Computed values

According to DFT-PBEsol, Sc4TiNbIn6 in I4/mmm has a near-E$_{F}$ spin polarization of 17.92 % and a largest local spin magnetic moment μ$_{spin}$ of 0.396 μB.

According to DFT (r2SCAN), V$_\text{Si}^{0}$ (7-fold site) in monoclinic ZrCo$_{3}$Si$_{2}$ in C2/m (36-atom host supercell) (remark: doubtful) has a near-E$_{F}$ spin polarization of -5.43 %, a total spin moment per cell of 3.868 μB and a largest local spin magnetic moment μ$_{spin}$ of 1.457 μB.

Measurements on unstrained YbMn2Ge2 (I4/mmm) find an ordered moment of 3.03 μB (powder, for Mn, 10 K, neutron diffraction). At the DFT-PBEsol level, tetragonal YbMn$_{2}$Ge$_{2}$ in I4/mmm ((001) in-plane biaxial strain of -1.6%) (remark: not the ground state; 4f moments left out) shows a near-E$_{F}$ spin polarization of -14.51 %, a largest local spin magnetic moment μ$_{spin}$ of 2.040 μB, a strain energy of 4.501 meV per atom and a mean biaxial stress (tension positive) of -2.416 GPa.

According to DFT (r2SCAN), hexagonal SmAgPb in P6$_{3}$mc has a near-E$_{F}$ spin polarization of 73.26 % and a largest local spin magnetic moment μ$_{spin}$ of 5.322 μB.

According to DFT-PBEsol, cubic Ba$_{2}$DyBiO$_{6}$ in Fm$\bar{3}$m (under 6 GPa) has a near-E$_{F}$ spin polarization of -97.67 % and a largest local spin magnetic moment μ$_{spin}$ of 4.895 μB.

According to DFT (r2SCAN), monoclinic Na$_{2}$ScTiO$_{4}$ in P2/m has a near-E$_{F}$ spin polarization of 99.26 % and a largest local spin magnetic moment μ$_{spin}$ of 0.803 μB.

At the DFT-PBEsol level, trigonal EuMn$_{2}$Sb$_{2}$ in P3m1 shows a near-E$_{F}$ spin polarization of 62.92 % and a largest local spin magnetic moment μ$_{spin}$ of 6.733 μB.

At the DFT (r2SCAN) level, S$_\text{B}$ in orthorhombic Mn$_{5}$B$_{2}$Ge in Fmmm (1 of 8 replaced) (remark: doubtful: the cells may be in different spin or electronic states, so their differences needn't come from the stated change) shows a near-E$_{F}$ spin polarization of 11.23 % and a total spin moment per cell of 46.34 μB.

According to DFT-PBEsol, NdRu2AsP in No. 107 has a near-E$_{F}$ spin polarization of 78.65 % and a largest local spin magnetic moment μ$_{spin}$ of 3.263 μB.